Calculated properties

1. Fr4K2BiSb [P-6m2]: r2SCAN+rVV10 5s orbital population per Sb atom (occupied states) 1.8, centroid of the occupied Sb 5s PDOS (E_VBM = 0) -7.18 eV, 5p orbital population per Sb atom (occupied states) 4.7, centroid of the occupied Sb 5p PDOS (E_VBM = 0) -0.40 eV
2. tetragonal HfY4N5 [I4]: r²SCAN electric field gradient V_zz at Y 4.09 ×10²¹ V/m², electric field gradient asymmetry η at the yttrium nucleus 0.20, electric field gradient V_zz at Hf 22.8 ×10²¹ V/m², electric field gradient asymmetry η at the hafnium nucleus 0.00, modulus of the hafnium nuclear quadrupole coupling e²Qq/h 1855 MHz, maximum hafnium nuclear quadrupole resonance (NQR) frequency 398 MHz
3. Ba7Ca2Mn5O20 [R-3m]: r2SCAN+U 11 component of the elastic stiffness tensor in Voigt notation 161 GPa, 12 component of the elastic stiffness tensor in Voigt notation 62.2 GPa, 13 component of the elastic stiffness tensor in Voigt notation 53.2 GPa, 33 component of the elastic stiffness tensor in Voigt notation 201 GPa, 44 component of the elastic stiffness tensor in Voigt notation 38.7 GPa, 14 component of the elastic stiffness tensor in Voigt notation -2.5 GPa
4. orthorhombic MnTa2B2 [Immm]: r²SCAN plasma energy ħω_p 3.28 eV, RMS Fermi velocity 3.13 ×10⁵ m/s, resistivity–mean free path product (ρλ) 15.9 ×10⁻¹⁶ Ω m², min. plasma freq. 2.65 eV, largest principal plasma frequency 3.81 eV, electrical resistivity times electron mean free path (ρ·λ) for transport along the best axis 12.1 ×10⁻¹⁶ Ω m²
5. V3Sb(PO4)4 [Pm]: r2SCAN+U average Bader volume of V 8.5 Å3, average Bader volume of Sb 16.1 Å3, average Bader volume of P 2.8 Å3, average Bader volume of O 15.1 Å3
6. Ti5Al2CN2 [R3m]: r²SCAN volume per atom 12.6 A^3/atom
7. FeSi2 [Cmce], (001) surface, ending in 2 Si over 2 Fe: r²SCAN work function Φ 4.83 eV; vs measured: FeSi2 (Cmce): work function 4.7 eV (film, ultraviolet photoelectron spectroscopy)
8. tetragonal InPd12Cr3 [P4/mmm]: r²SCAN mean net atomic charge of Cr from Bader analysis 1.03 e, mean net atomic charge of Pd from Bader analysis -0.33 e, mean net atomic charge of In from Bader analysis 0.84 e